{"compound": "CsKBeBr4", "space_group": "P21/m, monoclinic", "method": "r2SCAN+rVV10", "Vzz at the Cs nucleus [×10²¹ V/m²]": 3.53, "asymmetry parameter η of the Cs EFG tensor": 0.31, "modulus of the cesium nuclear quadrupole coupling e²Qq/h [MHz]": 0.293, "Cs NQR frequency ν_NQR (highest line) [MHz]": 0.062, "Vzz at the K nucleus [×10²¹ V/m²]": 1.14, "asymmetry parameter η of the K EFG tensor": 0.54}
{"compound": "BaAgBi", "space_group": "P63/mmc", "method": "r2SCAN+rVV10", "number of 6p electrons per bismuth atom in filled states": 4.6, "barycentre of the filled part of the Bi 6p band referenced to the Fermi energy [eV]": -2.25}
{"compound": "CaNi2RhB", "space_group": "P4/mmm, tetragonal", "method": "r2SCAN meta-GGA", "Im ε_inter at ħω = 0.5 eV": 18, "Im ε_inter at ħω = 0.75 eV": 29, "Im ε_inter at ħω = 1 eV": 43, "Im ε_inter at ħω = 1.25 eV": 50, "Im ε_inter at ħω = 1.5 eV": 41, "Im ε_inter at ħω = 2 eV": 20}
{"compound": "Sr2YCu2CoO7", "space_group": "Fmmm", "method": "HSE06 hybrid DFT", "maximum absolute local magnetic moment on Co (atomic-sphere integration) [Bohr magnetons]": 2.84, "maximum absolute local magnetic moment on Cu (atomic-sphere integration) [Bohr magnetons]": 0.68, "maximum absolute local magnetic moment on O (atomic-sphere integration) [Bohr magnetons]": 0.31}
{"compound": "Ru2CuAl3", "space_group": "P4/mmm, tetragonal", "method": "HSE12", "lowest Γ-point phonon frequency excluding acoustic modes (imaginary reported as negative) [cm-1]": 119.0}
{"compound": "SBT", "space_group": "Cmc21, orthorhombic", "method": "r2SCAN+rVV10 and r2SCAN", "remark": "signs depend on the cell's orientation", "piezoelectric coefficient d15 [pC/N]": -46.9, "piezoelectric coefficient d24 [pC/N]": -2.0, "piezoelectric coefficient d31 [pC/N]": -0.9, "piezoelectric coefficient d32 [pC/N]": 0.3, "piezoelectric coefficient d33 [pC/N]": -4.0}
{"compound": "iron hemiboride", "space_group": "C2/m, monoclinic", "measured": "Fe2B (tetragonal, I4/mcm): density = 7.3 g/cm³", "method": "r2SCAN meta-GGA", "density [g/cm^3]": 7.287, "mean NN distance [angstrom]": 2.006, "unit cell dimension a [angstrom]": 7.910, "unit-cell parameter b [angstrom]": 2.944, "lattice parameter c [angstrom]": 5.765, "lattice parameter β (conventional cell) [deg]": 123.7}
{"compound": "Ba2In", "space_group": "I4/mmm", "method": "r2SCAN meta-GGA", "elastic constant C11 [GPa]": 30.2, "elastic constant C12 [GPa]": 10.8, "elastic constant C13 [GPa]": 9.5, "elastic constant C33 [GPa]": 16.0, "elastic constant C44 [GPa]": 7.9, "elastic constant C66 [GPa]": 16.1}
{"compound": "Ca2CoNi3Ge4", "space_group": "P-4m2, tetragonal", "method": "r2SCAN meta-GGA", "elastic constant C11 [GPa]": 174, "elastic constant C12 [GPa]": 44.3, "elastic constant C13 [GPa]": 85.9, "elastic constant C33 [GPa]": 159, "elastic constant C44 [GPa]": 57.1, "elastic constant C66 [GPa]": 41.7}
{"compound": "Mn2As2O7", "space_group": "C2/m", "measured": "Curie-Weiss temperature = -28 K (by magnetic susceptibility)", "method": "r2SCAN+U", "Curie-Weiss temperature θCW [K]": -26}
{"compound": "SrMnO2Br", "space_group": "Cmcm, orthorhombic", "method": "r2SCAN+U", "formation energy relative to the convex hull [meV per atom]": 0.0, "density [g/cm^3]": 4.30}
{"compound": "PdAuAl2", "space_group": "C2/m, monoclinic", "method": "PET-MAD-S 1.6 (machine-learned potential)", "cell volume per atom [Å³ per atom]": 16.1}